Simulation summary

HSE06 with spin–orbit coupling predicts that electrons in TaRuP (Pnma) has a (PF/τ)_max (300 K) of 0.099 ×10¹⁰ W/(m K² s), a (PF/τ)_max (600 K) of 0.32 ×10¹⁰ W/(m K² s) and a (PF/τ)_max (900 K) of 0.65 ×10¹⁰ W/(m K² s). DFT-r2SCAN gives BaSr3Ca8 (Cm) an energy of cohesion of 1.98 eV atom⁻¹ and a theoretical density of 2.08 g/cc. r2SCAN with spin–orbit coupling gives BaAg2Nb2O7 (No. 44) a valence-band spin splitting of 0.00 meV and a conduction-band spin splitting Δ_c of 0.00 meV. DFT-HSE06 gives a substitutionally disordered alloy of InxGa1−xSe (x = 0.75) (No. 194) a calculated band gap with SOC of 1.31 eV and a calculated bowing parameter b of the energy gap of 0.23 eV. r2SCAN+rVV10 gives Sr4Sc2O6Te (I4/mmm) a volume per atom of 17.3 Å3/atom. r2SCAN+rVV10 predicts that cubic YNiBi(110) deposited on hexagonal MoTe2(0001) has a W_sep of 0.705 J/m², a minimum interfacial distance of 2.54 angstrom and an interfacial dipole of -0.505 eV. LC-ωPBE predicts that Zn2GeO4 (No. 148) (r2SCAN-optimized structure) has a calculated band-gap energy of 9.56 eV. As measured, Zn2GeO4 (R-3) has a band gap of 4.4 eV (powder, diffuse reflectance). DFT-r2SCAN gives Mg4HfTa3N8 (No. 166) (remark: metallic, and in good metals electrons carry most of the heat) a K/G of 1.40, a speed of longitudinal sound waves of 6.93 km s⁻¹, a transverse sound velocity of 4.20 km s⁻¹, a mean sound velocity v_m of 4.64 km s⁻¹, a Debye temp. of 629 K and a κ_ph,min of 1.8 W/m·K. r2SCAN+DMFT at 600 K with a fixed double counting, paramagnetic predicts that Fe3In3Sn4 (No. 229) has a paramagnetic DMFT band gap of 0.0 eV. DFT-r2SCAN predicts that wurtzite InSb (No. 186) (uniaxial strain ∥ [0001]: +1.5%) has a lowest zone-centre optic mode frequency (negative when imaginary) of 33.14 cm⁻¹. DFT-r2SCAN predicts that BaMnO2Se (No. 63) has a root-mean-square displacement of Ba along one axis at 0 K of 0.040 angstrom, a root-mean-square displacement of Mn along one axis at 0 K of 0.040 angstrom, a root-mean-square displacement of O along one axis at 0 K of 0.060 angstrom and a root-mean-square displacement of Se along one axis at 0 K of 0.046 angstrom. DFT-HSE06 gives an arsenic-for-gallium substitution in amorphous InGaZnO (atomic ratio In:Ga:Zn:O = 14.3:14.3:14.3:57.1) (mean over sites) (remark: this method missed its lab check; a learned potential made the glass) a vertical CTL (+1 → +2) vs. VBM of 0.81 eV, an unrelaxed charge transition level, energy below E_CBM, +1 → +2 in the +1 geometry of 1.94 eV, a vertical CTL (0 → +1) vs. VBM of 0.21 eV and an unrelaxed charge transition level, energy below E_CBM, 0 → +1 in the 0 geometry of 2.46 eV. DFT-HSE06 predicts that Tl8PaSe6 (No. 148) has a calculated band-gap energy of 1.50 eV. DFT-r2SCAN predicts that La2GeSi2 (No. 12) has a N_5d(E_F) of La in states/(eV·La atom) of 0.55, a N_4f(E_F) of La in states/(eV·La atom) of 0.083, a N_4s(E_F) of Ge in states/(eV·Ge atom) of 0.091, a N_4p(E_F) of Ge in states/(eV·Ge atom) of 0.18 and a N_3p(E_F) of Si in states/(eV·Si atom) of 0.19. r2SCAN+U predicts that BaFe2Nb2(PO4)6 (No. 146) has an effective valence band density of states (300 K) of 6.6e+20 cm⁻³, an energy separation to the next valence band of the same spin of 0.01 eV and an absolute VBM↑–VBM↓ separation of 0.09 eV. DFT-r2SCAN gives ZnMnO2 (Pmn21) a net spin moment of 0.00 μ_B/atom. DFT-PBEsol predicts that NaLaHf2O6 (No. 123) has a calculated band-gap energy of 3.54 eV. MS0 predicts that TaNb3P3N (Cm) has a density of states N(E) averaged over approximately E_F ± 0.4 eV of 0.180 states/eV per atom. DFT-r2SCAN gives fingerite (Cu11V6O26) (temp. 600 K) a lattice contribution to the thermal conductivity along a within one grain of size 100 nm of 1.2 W/m·K, a grain-interior phonon thermal conductivity parallel to b at 100 nm grain size of 1.1 W/m·K and a c-axis lattice thermal conductivity of a single 100 nm grain of 1.7 W/m·K. DFT (LDA) gives Hf2ZrSe2Te4 (No. 156) (+1.6% strain along the [11-20] axis, no transverse cell relaxation) a density of states N(E) averaged over approximately E_F ± 0.2 eV of 0.227 states/eV per atom. r2SCAN with spin–orbit coupling gives IrGeP (Pmn21) (remark: The undoped crystal's own electrons and holes change the coefficient by 10 μV/K or more up to 10¹⁸ per cm³ at 300 K, up to 10¹⁹ at 600 K and up to 10²⁰ at 900 K, and the second set's often at heavier doping and lower temperature too. Those values hang on the gap, and on giving electrons and holes the same relaxation time. r2SCAN usually makes a gap too narrow. HSE06 gives these bands a gap of 0.45 eV) an intrinsic electrical conductivity in the c direction divided by the relaxation time at 300 K of 0.12 ×10¹⁸ per Ω m s, an intrinsic electrical conductivity in the c direction divided by the relaxation time at 600 K of 1.5 ×10¹⁸ per Ω m s and an intrinsic electrical conductivity in the c direction divided by the relaxation time at 900 K of 5.2 ×10¹⁸ per Ω m s. r2SCAN shifted to the HSE06 gap with spin–orbit coupling gives ordered ZnTe0.2Se0.8 (No. 160) a calculated blueshift of the absorption onset from the bandgap of 1.04 eV, an E_onset (direct absorption, α = 10/μm) of 3.47 eV, a direct contribution to the absorption coefficient at 589 nm of 0.72 per μm and an ideal solar cell efficiency for a 0.5 μm thick absorber with direct absorption only of 15.7 %. DFT-r2SCAN predicts that Co2HfGe (Cmcm) has a zz component of the Co electric-field-gradient tensor in its principal axis system of 4.22 ×10²¹ V/m², an asymmetry parameter of the electric field gradient at Co of 0.04, an unsigned quadrupole coupling constant (QCC) of Co of 42.8 MHz, a max. NQR freq. (Co) of 9.17 MHz, a zz component of the Hf electric-field-gradient tensor in its principal axis system of 14.3 ×10²¹ V/m² and an asymmetry parameter of the electric field gradient at Hf of 0.20. DFT-r2SCAN predicts that TiNbP (No. 62) has an a-axis resistivity at 300 K of 36 μΩ·cm, a b-axis resistivity at 300 K of 40 μΩ·cm and a resistivity parallel to c at 300 K of 31 μΩ·cm. vdW-DF-C09 predicts that ordered Ga0.5Al0.5Sb (No. 12) has a volume per atom of 30.0 Å3/atom. r2SCAN+U predicts that HgNi2TeO6 (No. 146) has an electron occupation of the 5p subshell per tellurium atom of 1.3, a centre of gravity of the occupied Te 5p states with respect to the top of the valence band of -5.72 eV, an electron occupation of the 2p subshell per oxygen atom of 5.1 and a centre of gravity of the occupied O 2p states with respect to the top of the valence band of -3.10 eV. DFT-r2SCAN gives V2Au3 (No. 129) a DOS at E_F of 0.50 per eV per atom. r2SCAN+rVV10 gives a V_Fe⁰ center (site 1 of 3) in Sr4RuFe3O12 (No. 123) (periodic cell with 40 atoms) a density of states N(E) averaged over approximately E_F ± 0.4 eV of 0.204 states/eV per atom, a degree of spin polarisation around E_F of 53.69 %, a total spin moment m_s of the cell of 23.84 μB and a maximum local spin moment of 2.969 μB. DFT-PBEsol gives Ba2La2O2S3 (No. 12) (lattice fixed to that of Sr2La2O2S3) a lowest zone-centre optic mode frequency (negative when imaginary) of 71.40 cm⁻¹, a relative permittivity ε_r (electronic contribution, averaged over directions) of 5.137 and an isotropically averaged refractive index n(λ → ∞) of 2.267. r2SCAN+rVV10 predicts that tetragonal Ni2B(101) deposited on trigonal La2O3(0001) (remark: this method failed a lab check: work of separation) has a W_sep of 1.40 J/m². r2SCAN+rVV10 with HSE06 band edges predicts that hexagonal AlN(11-20)/perovskite YScO3(110) has a valence band offset ΔE_v (positive if lower in YScO3) of 1.07 eV and a conduction band offset ΔE_c (positive if lower in YScO3) of 0.415 eV. PET-OMAD-S (machine-learned potential) gives Y2RuP (No. 38) a lowest zone-centre optic mode frequency (negative when imaginary) of 120.9 cm⁻¹.